First-principles data

Formula; Symmetry; Case; Functional; Result; experiment
zinc-blende gallium monophosphide; -; +1.6% equibiaxial strain in (001); PBE; volume 21.3 Å^3/atom; unstrained GaP (F-43m): volume 20.24 Å³/atom (diffraction)
monoclinic KTi₂F₇; #15; -; r2SCAN+U; "largest local moment 0.73 μB; magnetic polarization J 0.15 T; min(E_non-FM) − EFM 3 meV per magnetic atom"; -